Simulation summary

At the r2SCAN level, potassium tetratungstate (C2) shows a net spin moment of 0.0 μB per atom.

At the PBE level, LaAsTe (P4/nmm) shows a ρ of 6.60 g/cm3, an E_coh per atom of 4.44 eV per atom and a total density of states (TDOS) at E_F of 0.35 per eV per atom.

At the r2SCAN+U+rVV10 level, CrNb2O6 (P42/mnm) shows a maximum local moment m_max of 2.46 μB, a magnetisation μ_0M of 0.00 T and an energetic preference for ferromagnetism over the lowest-lying alternative ordering of -2 meV per magnetic atom.

Experiment gives K2NiP2 (Cmcm) a volume of 24.76 Å³/atom (diffraction). At the r2SCAN level, K2NiP2 (Cmcm) shows a volume per atom of 24 Å³/atom.

According to r2SCAN+rVV10, HgB2O3F2 (Cmc21) has a ρ of 6.26 g/cm3, a formation energy with respect to competing phases of 4 meV per atom and an E_coh per atom of 5.20 eV per atom.

At the r2SCAN+U level, RuVO2F6 (Pc) shows a ρ of 3.44 g/cm3 and a formation energy with respect to competing phases of 29 meV per atom.

At the r2SCAN+rVV10 level, SrBiI (I4/mmm) shows a volume per atom of 35 Å³/atom.

According to r2SCAN, Tl2FeIF4 (Amm2) (remark: or more) has a conduction-band effective mass of 50.00 m_e.